DFT-r2SCAN run on Nb2VRh (space group Ama2) finished: theoretical electronic band gap = 0.00 eV
revTPSS run on O28Si7TcY8 (space group Cm) (remark: the magnetic order is undecided) finished: largest site-resolved magnetic moment = 0.46 Bohr magnetons, magnetisation μ0M = 0.02 T
HSE12 run on Mn3O6W (space group R-3), neutral native oxygen interstitial, 40-atom cell (remark: not the ground state) finished: theoretical max. energy gap near EF = 2.927 eV, theoretical HOMO-LUMO gap = 2.927 eV, total spin magnetic moment of the cell = 58 Bohr magnetons, maximum local spin moment = 4.416 Bohr magnetons
r²SCAN with spin–orbit coupling run on C10H9CdNO8 (space group P-1) finished: magnitude of the valence-band spin splitting = 0.00 meV, valence-band spin-splitting strength αv = 0.00 eV Å, conduction-band spin splitting Δc = 0.00 meV, conduction-band spin-splitting coefficient α = 0.00 eV Å
DFT-r2SCAN run on cuspidine-type Ga2La4O9 finished: minimum gallium–oxygen bond distance d_min = 1.82 angstrom, minimum lanthanum–oxygen bond distance d_min = 2.35 angstrom
r²SCAN+U run on NiO24P6Ti4 (space group R-3) finished: one-dimensional r.m.s. amplitude of vibration of nickel atoms at 0 K = 0.043 angstrom, one-dimensional r.m.s. amplitude of vibration of titanium atoms at 0 K = 0.038 angstrom, one-dimensional r.m.s. amplitude of vibration of phosphorus atoms at 0 K = 0.039 angstrom, one-dimensional r.m.s. amplitude of vibration of oxygen atoms at 0 K = 0.059 angstrom
DFT-HSE06 run on RaCoCm2S5 (space group I4/mcm) finished: theoretical lowest direct bandgap = 1.93 eV, theoretical energy gap including spin-orbit interaction = 1.91 eV
revPBE+D3 run on Ga2Ru (space group Fddd) finished: formation energy = -0.49 eV/atom [experimental value: formation enthalpy -123 kJ/mol (by direct synthesis calorimetry)]
r²SCAN+rVV10 with HSE06 band edges run on Fm-3m LiF(100) on I4mm Pb2ZrTiO6(110) [perovskite (100)] finished: band offset VBM(LiF) − VBM(Pb2ZrTiO6) = -3.67 eV
DFT-r2SCAN run on Ga2ScZr (space group Amm2) finished: bulk modulus B = 102 GPa
DFT-r2SCAN run on AlGa3Zr3 (space group C2/m) finished: interband part of Im ε(ω) at a photon energy of 3 eV = 15, interband part of Im ε(ω) at a photon energy of 5 eV = 11
DFT-PBEsol run on HfV5 (space group P-3m1), on the lattice of NbV5 finished: ρλ figure of merit for c-axis transport = 6.002 10⁻¹⁶ Ω m²
r²SCAN+rVV10 run on Ac2Ba2Te5 (space group Cmce) finished: Te 5s-band center vs. VBM (occupied states) = -9.99 eV, n(Te 5p) per atom summed over filled states = 4.8, Te 5p-band center vs. VBM (occupied states) = -1.67 eV
DFT-r2SCAN run on CaAcOsO6 (space group P312) finished: ⟨V_Bader⟩(Ca) = 11.6 Å^3, ⟨V_Bader⟩(Ac) = 23.4 Å^3, ⟨V_Bader⟩(Os) = 9.4 Å^3, ⟨V_Bader⟩(O) = 15.6 Å^3
DFT-r2SCAN run on Ba2FNbO9P2 (space group P2_1) (remark: signs depend on the cell's orientation) finished: electronic contribution to the Pockels coefficient r22 = -0.41 pm/V, electronic contribution to the Pockels coefficient r12 = 0.26 pm/V, electronic contribution to the Pockels coefficient r43 = -0.15 pm/V, electronic contribution to the Pockels coefficient r32 = -0.15 pm/V, electronic contribution to the Pockels coefficient r61 = 0.25 pm/V, electronic contribution to the Pockels coefficient r63 = -0.05 pm/V
DFT-r2SCAN run on triclinic silver dimolybdate finished: effective electron mass at 4° to the [1−10] direction = 1.0 m₀, effective electron mass at 18° to the [110] direction = 6.5 m₀, me* (2° from c*) = 25 m₀